When C vacancy in C16H15NO3S2 in P-1 (site 2i at 0.08 0.71 0.52, in equilibrium with the phases into which the crystal would decompose) is calculated with r2SCAN+rVV10 with HSE06 band edges, the formation energy for E_F in the middle of the band gap is 0.72 eV.
We ran DFT-r2SCAN on CuScSnSe3 in Pnma and found that its distance to the convex hull is 24 meV/atom, its energy of cohesion is 4.13 eV atom⁻¹, its volumetric mass density is 5.41 g/cm3 and its formation energy E_f calculated with spin–orbit coupling (SOC) is -0.995 eV atom⁻¹.
We ran DFT-r2SCAN on In3CuPt2YGd2 in Amm2, no. 38 and found that its In 5p projected DOS at the Fermi level (states/eV per In atom) is 0.53.
We ran optB86b-vdW on BiLuO2 in R-3m, no. 166 and found that its mean density of states in a window of roughly ±0.4 eV centred on E_F is 0.169 states/eV per atom.
When Ni9Ta2Mg in P4/mmm, no. 123 is calculated with DFT-r2SCAN, the Ta 5d projected DOS at the Fermi level (states/eV per Ta atom) is 0.13 and the Ni 3d projected DOS at the Fermi level (states/eV per Ni atom) is 0.069.
We ran DFT-r2SCAN on ThCr2Si2-type Ni2KSe2 and found that its volumetric mass density is 5.18 g/cm3, its decomposition energy (negative if stable) is 39 meV/atom, its energy of cohesion is 3.67 eV atom⁻¹ and its DOS at the Fermi level is 0.55 per eV per atom.
We ran HSE06 with r2SCAN's spin-orbit shift on a bilayer with CF on top of BiTeCl and found that its computed bandgap of BiTeCl is 1.54 eV and its computed bandgap of CF is 4.91 eV.
We ran DFT-r2SCAN on Bi2Pb2Mg in P-3m1, no. 164 and found that its net magnetic moment μ is 0.00 μB per atom.
We ran r2SCAN+rVV10 on Fm-3m Ca(100) on Fm-3m HoAs(100) and found that its ideal work of separation is 1.14 J/m², its shortest interfacial contact distance is 2.89 angstrom and its ΔΦ (Ca relative to HoAs) is -1.20 eV.
When Sc2CuNaCl8 in P-1, no. 2 is calculated with r2SCAN+rVV10, the minimum Cu–Cl interatomic distance is 2.21 angstrom, the minimum Sc–Cl interatomic distance is 2.39 angstrom and the minimum Na–Cl interatomic distance is 2.63 angstrom.
We ran AMSET without the carriers' screening of phonons (r2SCAN's bands fitted to HSE06's, with spin-orbit coupling) on ordered Mg0.25Hg0.25Cd0.5Se in I-42m, no. 121 and found that its fraction of hole scattering due to polar phonons in the pure crystal at 600 K is 96 %, its p-type power factor anisotropy at 600 K (AMSET, best-axis peak over worst-axis value at the same doping) is 1.1, its maximum p-type power factor along the best axis at 600 K from AMSET is 8.4 μW/(cm K²), its AMSET electrical conductivity at 600 K for a hole concentration of 10¹⁹ cm⁻³ is 11 S/cm and its μ_p from AMSET at 600 K and 10¹⁹ holes/cm³ is 7 cm² V⁻¹ s⁻¹.
We ran DFT-r2SCAN on IrY6Si2 in P-62m, no. 189 and found that its minimum Y–Ir interatomic distance is 2.92 angstrom and its minimum Y–Si interatomic distance is 2.97 angstrom.
When NaPaPuS4 in Imma is calculated with r2SCAN+rVV10, the opposite-spin valence band edge below the VBM is 2.39 eV and the CBM offset between the two spin channels is 0.81 eV.
We ran DFT-r2SCAN on Hf2FeCu3Al2 in P3m1 and found that its N(E_F) including spin-orbit coupling is 0.43 per eV per atom and its cohesive energy with SOC is 4.72 eV atom⁻¹.
When a (100)-oriented Rb2PtC4N4 surface in Imma, no. 74 (terminated by a half layer of Rb over N) is calculated with DFT-r2SCAN, the surface energy per unit area is 0.20 J/m².
We ran vdW-DF2 on the (100) surface of MgZnO2 in Pmma (19.1 Å film) and found that its surface ionisation energy is 5.63 eV.
We ran DFT-r2SCAN on GaZn2Sc3 in P4/mmm, no. 123 and found that its Sc 3d orbital occupancy per atom is 2.1, its occupied Sc 3d band center relative to the Fermi level is -1.66 eV, its Zn 3d orbital occupancy per atom is 9.9, its occupied Zn 3d band center relative to the Fermi level is -7.28 eV, its Ga 4s orbital occupancy per atom is 1.3 and its occupied Ga 4s band center relative to the Fermi level is -6.60 eV.
When AlZnPd2 in Fm-3m, no. 225 is calculated with DFT-r2SCAN, the stiffness coefficient c11 is 185 GPa, the stiffness coefficient c12 is 158 GPa and the stiffness coefficient c44 is 86.2 GPa.
When Mo2O11P2 in Fmm2, no. 42 is calculated with r2SCAN+U, the atomic volume is 13.7 Å3/atom. In the lab, Mo2O11P2 (Pnma) shows a volume of 13.79 Å³/atom (diffraction).
We ran r2SCAN and r2SCAN+rVV10 on ordered In0.5Al0.5Sb in I-42d, no. 122 and found that its maximum Pockels coefficient r_max is 3.91 pm/V, its maximum electro-optic figure of merit n³r is 163 pm/V and its max. EO figure of merit n³r/ε_r (ε_r parallel to the field) is 11.9 pm/V.
We ran DFT-r2SCAN on Hf11N12 in P-1, no. 2 and found that its plasma energy is 4.91 eV, its root-mean-square Fermi velocity is 6.97 ×10⁵ m/s, its bulk resistivity × electron mean free path is 15.3 ×10⁻¹⁶ Ω m², its min. plasma freq. is 3.83 eV, its ħω_p (max) is 5.49 eV and its ρλ product along the best axis is 12.6 ×10⁻¹⁶ Ω m².
When electrons in Ag2HgSiTe2Se2 in C2 is calculated with r2SCAN + spin-orbit coupling (remark: The undoped crystal's own electrons and holes change the coefficient by 10 μV/K or more up to 10¹⁹ per cm³ at 900 K, and the second set's often at heavier doping and lower temperature too. Those values hang on the gap, and on giving electrons and holes the same relaxation time. r2SCAN usually makes a gap too narrow. HSE06 gives these bands a gap of 0.88 eV), the thermopower at 300 K for a doping level of 1e+18 cm⁻³ is -241 uV/K, the thermopower at 300 K for a doping level of 1e+19 cm⁻³ is -97 uV/K and the thermopower at 300 K for a doping level of 1e+20 cm⁻³ is -70 uV/K.
When Mo2W5V in I4/mmm, no. 139 is calculated with DFT-r2SCAN, the interband contribution to ε_2 at 0.5 eV is 25, the interband contribution to ε_2 at 0.75 eV is 26, the interband contribution to ε_2 at 1 eV is 29, the interband contribution to ε_2 at 1.25 eV is 34, the interband contribution to ε_2 at 1.5 eV is 34 and the interband contribution to ε_2 at 2 eV is 24.
We ran DFT-HSE06 on a (010)-oriented ZrLi2O3 surface in Cmmm, no. 65 (4.7 Å film) and found that its computed lowest direct band-gap energy E_dir is 5.789 eV. Experiment gives bulk ZrLi2O3 (C2/c) a smallest direct gap of 5.5 eV (powder, UV-vis diffuse reflectance).